Experimental results

As measured, Dy2Ni3Si5 (Ibam, roughly, of the Dy moments, by magnetic measurements, for Dy) is found to have a Néel temperature of 9.5 K.